Within HSE06 hybrid DFT, Sr2Cu3O4Cl2 (space group I4/mmm) is found to have a magnitude of the largest Cu magnetic moment within atomic spheres of 0.72 μB. Experiment gives Sr2Cu3O4Cl2 (I4/mmm) an ordered moment of 0.4 μB (single crystal, for Cu, 10 K, neutron diffraction).
Within r2SCAN meta-GGA, SmSF(100) (space group P4/nmm) (top layer SmSF, then SmSF) (remark: 4f levels left out) is found to have a scalar surface stress ½ Tr f (positive if tensile) of 0.6 N/m.